Calculated properties

## rock-salt scandium(III) nitride (ScN)
GGA-PBEsol results
linear CTE α$_{avg}$ (300 K): 7.638 ×10⁻⁶ K⁻¹
Grüneisen parameter at 300 K: 1.752
molar heat capacity at constant pressure and 300 K: 38.18 J/(mol K)
entropy at 298.15 K: 29.92 J/(mol K)
expt.: linear thermal expansion coefficient = 8.1 10⁻⁶/K (Debye-Scherrer X-ray diffraction), heat capacity = 37.1 J/(mol K) (298.15 K), standard entropy = 7.1 cal/(mol K) (298 K)

## ScY$_{3}$ (Cmcm)
r²SCAN results
ΔE$_{hull}$: 33 meV/atom
energy of cohesion: 4.06 eV/atom
total DOS at the Fermi energy: 0.88 per eV per atom
bare linear specific-heat coefficient γ$_{b}$: 8.32 mJ/(mol K²)
crystal density: 4.11 g/cc

## amorphous Hf80Ti20 oxide
r2SCAN+rVV10 results
remark: a learned potential made the glass
phonon entropy S$_{ph}$ (T = 300 K): 2.38 k_B per atom
zero-point energy (ZPE): 68.9 meV/atom

## Co$_{6}$NiPd (Pmm2)
PBEsol+DMFT results
coefficient of the T-linear term in the electronic heat capacity: 132.80 mJ/(mol K²)

## In$_{8}$NiY$_{2}$ (P4/mmm)
r²SCAN results
ΔE$_{hull}$: 0.0 meV/atom
energy of cohesion: 3.36 eV/atom
total DOS at the Fermi energy: 0.38 per eV per atom
bare linear specific-heat coefficient γ$_{b}$: 10.0 mJ/(mol K²)
crystal density: 7.57 g/cc

## A15 IrTi$_{3}$
PBEsol+DMFT results
coefficient of the T-linear term in the electronic heat capacity: 18.180 mJ/(mol K²)
expt.: Sommerfeld coefficient = 22.48 mJ/(mol K²) (from the heat capacity, on a polycrystal)

## Ba6AuIn (R-3)
r²SCAN results
ΔE$_{hull}$: 89 meV/atom
energy of cohesion: 2.56 eV/atom
total DOS at the Fermi energy: 0.90 per eV per atom
bare linear specific-heat coefficient γ$_{b}$: 17.04 mJ/(mol K²)
crystal density: 4.07 g/cc
formation energy with SOC: -0.305 eV/atom

## GaLa$_{5}$Mg$_{4}$ (P4/mmm)
r²SCAN results
ΔE$_{hull}$: 23 meV/atom
energy of cohesion: 3.16 eV/atom
total DOS at the Fermi energy: 0.81 per eV per atom
bare linear specific-heat coefficient γ$_{b}$: 19.1 mJ/(mol K²)
crystal density: 4.67 g/cc

## AgAuZn (P-6m2)
r²SCAN results
ΔE$_{hull}$: 48 meV/atom
energy of cohesion: 2.71 eV/atom
total DOS at the Fermi energy: 0.27 per eV per atom
bare linear specific-heat coefficient γ$_{b}$: 1.89 mJ/(mol K²)
crystal density: 12.4 g/cc
formation energy with SOC: -0.127 eV/atom

## CuRhSe$_{4}$Sn (Imma)
r²SCAN results
constant-volume heat capacity at 50 K: 51.1 J/(mol K)
constant-volume heat capacity at 100 K: 114.1 J/(mol K)
constant-volume heat capacity at 200 K: 155.4 J/(mol K)
constant-volume heat capacity at 298 K: 165.2 J/(mol K)
constant-volume heat capacity at 600 K: 172.2 J/(mol K)
constant-volume heat capacity at 1000 K: 173.6 J/(mol K)

## K$_{2}$MgNpO$_{6}$ (Fm-3m)
r²SCAN results
ΔE$_{hull}$: 127 meV/atom
energy of cohesion: 4.86 eV/atom
total DOS at the Fermi energy: 0.95 per eV per atom
bare linear specific-heat coefficient γ$_{b}$: 22.4 mJ/(mol K²)
crystal density: 5.28 g/cc
formation energy with SOC: -2.443 eV/atom

## Al$_{5}$Nb (Cm)
PBEsol+DMFT results
coefficient of the T-linear term in the electronic heat capacity: 5.376 mJ/(mol K²)